First-principles data

| Formula | Symmetry | Case | Theory | Remark | Result | experimental value |
|---|---|---|---|---|---|---|
| Y₂CoInC | P4/mmm, #123 | - | r²SCAN | - | Vzz at the Y nucleus -11.3 ×10²¹ V/m²; asymmetry parameter of the electric field gradient at Y 0.30; Vzz at the Co nucleus -10.7 ×10²¹ V/m²; asymmetry parameter of the electric field gradient at Co 0.00; Co NQCC (absolute value) 109 MHz; highest NQR transition frequency for Co 23.3 MHz | - |
| WO₃ | P2₁/c, #14 | carbon substitutional on tungsten, in the growth regime where the defect forms most readily | r2SCAN with HSE06 band edges | - | formation energy for EF in the middle of the band gap 3.53 eV | - |
| zinc-blende BeTe(110)/cubic AlAs(110) | - | - | r2SCAN+rVV10 with dielectric-dependent hybrid r2SCAN band edges | - | barrier height for holes going from the film to the substrate 0.22 eV | - |
| (0001)-oriented Sc₅Hf₃N₈ surface | R3̄m, #166 | top layer a half layer of Sc, then 4 N | r²SCAN | - | average surface energy 3.01 J m⁻²; mean tensile surface stress τ (in-plane average) -0.2 N/m | - |
| Zr3Ir2CuZnGa2 | Amm2 | - | r²SCAN | - | formation enthalpy -0.75 eV atom⁻¹ | - |
| CaAg₄In₈ | I4/mmm, #139 | - | r²SCAN | - | DOS at the Fermi level 0.30 per eV per atom | - |
| AgPdPt₂O₆ | Cmmm, #65 | - | r²SCAN | - | Ag 4d contribution to N(EF) in states per eV per Ag atom 0.54; Pd 4d contribution to N(EF) in states per eV per Pd atom 0.49; Pt 5d contribution to N(EF) in states per eV per Pt atom 0.17; O 2p contribution to N(EF) in states per eV per O atom 0.16 | - |
| epsilon-Bi₂O₃ | - | interstitial oxygen, in the growth regime where the defect forms most readily | r2SCAN with HSE06 band edges | further charges may be stable | formation energy at the VBM for charge state +1 1.23 eV; formation energy at the VBM for charge state 0 1.81 eV; formation energy at the VBM for charge state -2 4.41 eV | - |
| Mo₆AlGe | Pm3̄, #200 | - | r²SCAN | - | density of states within about 0.4 eV of the Fermi energy 0.451 states/eV per atom; Hill-averaged shear modulus GH 131.8 GPa; Young's modulus E in the Hill approximation 335.5 GPa; highest Γ-point phonon frequency of the simulation cell 350.9 cm^-1; Poisson's ratio νH in the Hill approximation 0.273; longitudinal sound speed in the polycrystalline material 6.742 km s⁻¹ | - |
| CrNbSe4S | P21/m | - | r2SCAN+rVV10 | - | chromium 3d occupation number per atom 4.8; occupied Cr 3d band center relative to the Fermi level -2.07 eV; niobium 4d occupation number per atom 4.0; selenium 4p occupation number per atom 4.3; occupied Se 4p band center relative to the Fermi level -3.22 eV; sulfur 3p occupation number per atom 4.5 | - |
| Na₂ZnSnCl₆ | R3, #146 | - | r²SCAN | - | formation enthalpy -1.54 eV atom⁻¹ | - |
| Ba₃Si₂As₄ | C2/c, #15 | - | r2SCAN+rVV10 | - | convex hull distance ΔE_hull 89 meV per atom; cohesive energy per atom 4.08 eV atom⁻¹; density 4.98 g/cm³ | - |
| BaCo₂Ga₃Al₆ | P6/mmm, #191 | - | r²SCAN | - | gallium 4p occupation number per atom 2.2; occupied Ga 4p band center relative to the Fermi level -4.01 eV; aluminum 3p occupation number per atom 2.2; occupied Al 3p band center relative to the Fermi level -3.55 eV | - |
| SrCaPt₃Zn | R3m, #160 | - | HSE12s | - | V/N 19.3 Å^3/atom | - |
| AuCu3-type LuPd₃ | - | - | r²SCAN | - | B0 149 GPa | - |
| MgZn₂O₃ | Cmc2₁, #36 | - | HSE06+D3 | - | frequency of the highest optical mode at Γ calculated with the HSE06 hybrid functional, neglecting LO–TO splitting 572 cm^-1; fraction of the total IR intensity in the strongest line (HSE06) 28 %; integrated molar absorption coefficient of the strongest IR line at the HSE06 level 828 km/mol per formula unit; total IR intensity per unit volume (HSE06) 42.66 km/mol per Å³ | - |
| Sr₂CoZnO₂Se₂ | P3m1, #156 | - | MACE-MPA-0 (machine-learned potential) | - | V/N 20.8 Å^3/atom | - |
| Mg₂Zn₃SeS₄ | I4̄m2, #119 | p-type conduction | r2SCAN + SOC | - | (PF/τ)_max (300 K) 20 ×10¹⁰ W/(m K² s); (PF/τ)_max (600 K) 46 ×10¹⁰ W/(m K² s); (PF/τ)_max (900 K) 65 ×10¹⁰ W/(m K² s) | - |
| AgGaCl₃Br | P1, #1 | -1% strain applied along the [100] axis | r²SCAN | - | softest optical mode frequency at q = 0 (negative if unstable) 26.19 cm^-1 | - |
| Cu6Fe2SnS8 | P-4m2 | -1.5% biaxial strain in the (001) plane | r²SCAN | not the ground state | net spin moment 0.43 μ_B/atom | - |
| ScHfAl₂ | Cmmm, #65 | - | r²SCAN | - | Bader partial charge averaged over Sc sites 1.23 e; Bader partial charge averaged over Hf sites 0.61 e; Bader partial charge averaged over Al sites -0.92 e | - |
| cubic perovskite SrCoO3 | Pm-3m | (211) surface | r²SCAN | - | surface formation energy 0.88 J m⁻² | - |
| CeMgAg | P-62m | - | r²SCAN | - | plasma frequency 2.97 eV; root mean square (RMS) electron velocity on the Fermi surface 3.19 ×10⁵ m/s; ρλ 19.5 ×10⁻¹⁶ Ω m²; min. plasma freq. 2.38 eV; max. plasma freq. 3.89 eV; ρλ product along the best axis 11.3 ×10⁻¹⁶ Ω m² | - |
| Fe₃Ni₂ | C2/m, #12 | - | r²SCAN | - | net spin moment 1.96 μ_B/atom | Fe0.6Ni0.4 (alloy, Fm-3m): saturation moment per atom = 1.673 μB (5 K, SQUID magnetometry) |